Calculated properties

r2SCAN+D4 run on LuAlO3 [Pnma] finished: elastic shear modulus = 131 GPa, Young's modulus of elasticity = 328 GPa
r2SCAN run on barium lanthanum manganese oxide (Ba2LaMn3O7) [Pmmm, No. 47] finished: elastic shear modulus = 70 GPa, Young's modulus of elasticity = 176 GPa
r2SCAN run on strontium rhodium palladium nitride (Sr2RhPdN) [P4/mmm, No. 123] finished: elastic shear modulus = 35.5 GPa, Young's modulus of elasticity = 92.0 GPa, transverse contraction ratio = 0.29, crystal density = 6.13 g/cm^3, bulk modulus under hydrostatic loading = 66.7 GPa, universal anisotropy index A^U = 2.6
r2SCAN run on barium iridium phosphide (BaIr2P2) [I4/mmm, No. 139] finished: elastic shear modulus = 56 GPa, Young's modulus of elasticity = 145 GPa
r2SCAN run on intermetallic Ti2IrAl [F-43m, No. 216] finished: elastic shear modulus = 80.7 GPa, Young's modulus of elasticity = 211 GPa, transverse contraction ratio = 0.30, crystal density = 8.68 g/cm^3, bulk modulus under hydrostatic loading = 180 GPa, universal anisotropy index A^U = 0.98
r2SCAN run on B2 YbZn [Pm-3m] finished: elastic shear modulus = 32.6 GPa, Young's modulus of elasticity = 80.0 GPa, transverse contraction ratio = 0.23, crystal density = 8.89 g/cm^3, bulk modulus under hydrostatic loading = 49.1 GPa, universal anisotropy index A^U = 0.79
r2SCAN+rVV10 run on lanthanum iron phosphide (LaFeP) [P4/nmm, No. 129] finished: elastic shear modulus = 39.6 GPa, Young's modulus of elasticity = 91.4 GPa, transverse contraction ratio = 0.15, crystal density = 6.12 g/cm^3, bulk modulus under hydrostatic loading = 36.2 GPa, universal anisotropy index A^U = 3.4
r2SCAN run on calcium platinum zinc phosphide (Ca3Pt2Zn2P4) [P-3m1, No. 164] finished: elastic shear modulus = 44.0 GPa, Young's modulus of elasticity = 113 GPa, transverse contraction ratio = 0.29, crystal density = 5.90 g/cm^3, bulk modulus under hydrostatic loading = 86.4 GPa, universal anisotropy index A^U = 0.40
r2SCAN run on intermetallic NbVMo [I4mm, No. 107] finished: elastic shear modulus = 34.2 GPa, Young's modulus of elasticity = 97.2 GPa, transverse contraction ratio = 0.42, crystal density = 8.53 g/cm^3, bulk modulus under hydrostatic loading = 206 GPa, universal anisotropy index A^U = 4.9; vs experiment: NbVMo (alloy, Im-3m): shear modulus 61.1 GPa (Hill average of constants from in-situ neutron diffraction), Young's modulus 167.9 GPa (Hill average of constants from in-situ neutron diffraction), Poisson's ratio 0.375 (Hill average of constants from in-situ neutron diffraction), bulk modulus 223.1 GPa (from elastic constants measured by in-situ neutron diffraction)
r2SCAN run on intermetallic SrCaGa2Sn2 [P63/mmc, No. 194] finished: elastic shear modulus = 33.0 GPa, Young's modulus of elasticity = 79.7 GPa, transverse contraction ratio = 0.21, crystal density = 5.19 g/cm^3, bulk modulus under hydrostatic loading = 44.0 GPa, universal anisotropy index A^U = 0.24
r2SCAN run on manganese niobium palladium selenide (MnNbPdSe4) [Cm, No. 8] finished: elastic shear modulus = 27.6 GPa, Young's modulus of elasticity = 69.4 GPa, transverse contraction ratio = 0.26, crystal density = 6.45 g/cm^3, bulk modulus under hydrostatic loading = 42.7 GPa, universal anisotropy index A^U = 0.83
r2SCAN run on intermetallic Sc4Rh3Cu [P4/mmm, No. 123] finished: elastic shear modulus = 58.4 GPa, Young's modulus of elasticity = 153 GPa, transverse contraction ratio = 0.31, crystal density = 6.87 g/cm^3, bulk modulus under hydrostatic loading = 132 GPa, universal anisotropy index A^U = 0.07
r2SCAN run on strontium copper silicide (Sr4Cu3Si) [Pmm2, No. 25] finished: elastic shear modulus = 17.7 GPa, Young's modulus of elasticity = 44.8 GPa, transverse contraction ratio = 0.27, crystal density = 4.18 g/cm^3, bulk modulus under hydrostatic loading = 30.7 GPa, universal anisotropy index A^U = 1.0
r2SCAN run on Ga2TiO5 [Cmcm] finished: elastic shear modulus = 72.5 GPa, Young's modulus of elasticity = 193 GPa, transverse contraction ratio = 0.33, crystal density = 5.00 g/cm^3, bulk modulus under hydrostatic loading = 181 GPa, universal anisotropy index A^U = 0.69
r2SCAN run on tricalcium aluminate [R-3, No. 148] finished: elastic shear modulus = 55 GPa, Young's modulus of elasticity = 143 GPa; vs experiment: Ca3Al2O6 (Pa-3): Young's modulus 145 GPa
r2SCAN run on intermetallic YZrCo2Al [Imm2, No. 44] finished: elastic shear modulus = 43.8 GPa, Young's modulus of elasticity = 116 GPa, transverse contraction ratio = 0.32, crystal density = 6.21 g/cm^3, bulk modulus under hydrostatic loading = 107 GPa, universal anisotropy index A^U = 0.57